Calculated properties

| compound | symmetry | case | method | result | observed |
|---|---|---|---|---|---|
| Pd3Te4 | No. 12 | - | r²SCAN | ρλ product along the least favorable axis 22.3 ×10⁻¹⁶ Ω m² | - |
| Cu6TeSe2 | C2/c | - | r²SCAN | effective mass of electrons at an angle of 12° to the crystallographic c axis 0.21 m_0; effective electron mass at 12° to the a* axis 0.31 m_0; electron effective mass me* along the b direction 0.35 m_0 | - |
| Sc2TiNbO7 | Cm | - | PET-OMat-S (machine-learned potential) | lowest zone-center optical phonon frequency (negative if imaginary) 94.28 1/cm | - |
| CeCr3(BO3)4 | R32 | - | r2SCAN+U | energy above hull (E_hull) 4 meV atom⁻¹; density 4.43 g/cm³ | - |
| Au5Pd6Te | No. 71 | - | r²SCAN | reflectance at 450 nm 51 %; reflectance at 550 nm 57 %; reflectance at 633 nm 60 %; reflectance at 650 nm 61 % | - |
| ZnCoSb | No. 216 | - | r²SCAN | nearest-neighbour bond length d(Co–Sb) 2.53 Å; nearest-neighbour bond length d(Co–Zn) 2.53 Å | - |
| GaCo4Y4 | No. 12 | - | r²SCAN | avg. Bader vol. (Y) 17.2 Å^3; avg. Bader vol. (Co) 21.7 Å^3; avg. Bader vol. (Ga) 21.1 Å^3 | - |
| Pd21Mn11 | No. 123 | temp. 600 K | r²SCAN | median MFP of heat-carrying phonons 7.7 nm; median velocity of the phonons responsible for heat conduction 2.6 km s⁻¹; median lifetime of the phonons responsible for heat conduction 2.6 ps | - |
| Ga3Ti2 | No. 83 | - | r²SCAN | volume 15 A^3/atom | volume 15.84 Å³/atom (diffraction) |
| BaPb3S4 | Cmmm | - | r2SCAN+rVV10 shifted to the HSE06 gap | calculated absorption onset energy minus bandgap 0.23 eV; photon energy hν at the 10 per micron onset of direct absorption 2.37 eV; direct-transition absorption coefficient α(589 nm) 5.4 per μm; ideal solar conversion efficiency of a 0.5 micron thick PV cell without phonon-assisted absorption 27.0 % | - |
| Pt9V2Ti | No. 123 | - | r²SCAN | magnetization M 0.3 μB/atom | - |
| Ti2ZrSe6 | No. 12 | - | r2SCAN+rVV10 | C_abs/V of a small sphere in water (400–700 nm) 16 μm²/μm³; C_abs/V of a small sphere in water (700–1350 nm) 2.8 μm²/μm³ | - |